Q: What does DFT-r2SCAN give for tetragonal TaWC2 in P4/mmm?
A: The mean atomic volume is 10.7 Å^3/atom.

Q: What does DFT-r2SCAN give for rhombohedral MgZrS2 in R-3m (non-spin-polarized)?
A: The mean atomic volume is 17.6 Å^3/atom.

Task: estimate the r2SCAN+U+rVV10 result for orthorhombic Rb2MnTiBr6 in Pmma.
Answer: mean atomic volume 30.6 Å^3/atom

When ScNi (Pm-3m) at ambient pressure is measured, the volume is 15.94 Å³/atom (diffraction).
Task: estimate the DFT-PBEsol result for cubic ScNi in Pm-3m (at 12 GPa).
Answer: mean atomic volume 14.0 Å^3/atom

Experiment gives unstrained Cd (P63/mmc) a volume of 21.59 Å³/atom (diffraction).
Q: What does DFT-PBEsol give for hcp elemental cadmium in P63/mmc (under uniaxial strain of +0.8% in the [0001] direction)?
A: The mean atomic volume is 21.2 Å^3/atom.

Task: estimate the r2SCAN+U result for rhombohedral KNiF4 in R-3.
Answer: mean atomic volume 13.8 Å^3/atom

Measurements on TaV2 (Fd-3m) find a volume of 15.29 Å³/atom (diffraction).
Q: What does DFT-r2SCAN give for C15 TaV2 in Fd-3m?
A: The mean atomic volume is 14.9 Å^3/atom.

Task: estimate the DFT-r2SCAN result for Cs2PdIrO4 in C2/m.
Answer: mean atomic volume 22.9 Å^3/atom

Q: What does r2SCAN+rVV10 give for monoclinic La2O2(SO4) (lanthanum oxysulphate) in C2/c?
A: The mean atomic volume is 13.6 Å^3/atom.

Task: estimate the DFT-r2SCAN result for orthorhombic LuFe2Si2 in Pbcm.
Answer: mean atomic volume 13.9 Å^3/atom

In experiments on Li2ZnCl4 (Fd-3m), the volume is 19.77 Å³/atom (diffraction).
Task: estimate the r2SCAN+rVV10 result for spinel lithium zinc chloride.
Answer: mean atomic volume 19.2 Å^3/atom

Q: What does SevenNet-0+D3(BJ) (machine-learned potential) give for monoclinic GaAl2N3 in Pm?
A: The mean atomic volume is 10.8 Å^3/atom.